Simulation summary

Rb2LiNp3O12 (R-3m) by r²SCAN shifted to the HSE06 gap -> optical absorption edge at 1 μm⁻¹ (direct transitions only) 3.24 eV, calculated absorption threshold measured from the band-gap energy 0.44 eV, optical absorption edge at 10 μm⁻¹ (direct transitions only) 3.31 eV, direct optical absorption coefficient α at λ = 589 nm 0.00 per μm, limiting efficiency of a 0.5-micrometre-thick solar cell based on the direct absorption spectrum 3.5 %
potassium monoferrite (Pna2$_{1}$) by r²SCAN+U -> ΔE$_{f}$ -1.79 eV per atom [lab value: KFeO2 (Pbca): formation enthalpy -691 kJ/mol, or -1.79 eV/atom (298 K, thermochemical tables)]
NbC/BP(110) Schottky contact by r²SCAN with HSE06 band edges (remark: this method failed a lab check: a barrier's change between two contacts on one III–V crystal; this method failed a lab check: a barrier's change between two nitrides or other such compounds on Si or Ge) -> Schottky barrier height for electrons 1.38 eV, Schottky barrier height for holes 0.570 eV
V$_{4}$W$_{2}$Al$_{3}$ (P$\bar{1}$) by r²SCAN -> DOS at E$_{F}$ with SOC 0.54 per eV per atom, cohesive energy with SOC 5.10 eV per atom
rock-salt muriate of potash by r²SCAN0 -> second-order elastic constant C$_{33}$ 45.3 GPa, second-order elastic constant C$_{44}$ 6.7 GPa, second-order elastic constant C$_{66}$ 6.7 GPa [lab value: C44 6.25 GPa (rocksalt)]
neodymium orthoniobate (C2/c), (0 1 0) face, 2 O termination above Nd, from the bulk band edges by HSE06 (remark: 4f levels left out) -> surface ionization potential 8.05 eV
CsRbCa$_{2}$H$_{6}$ (Fm$\bar{3}$m) by r²SCAN-L -> calculated E$_{gap}$ 3.58 eV
PaPt$_{6}$In (P4/mmm) by r²SCAN -> volume-normalized absorption cross section of a small nanosphere in water (400–700 nm) 8.6 μm²/μm³, volume-normalized absorption cross section of a small nanosphere in water (700–1350 nm) 2.4 μm²/μm³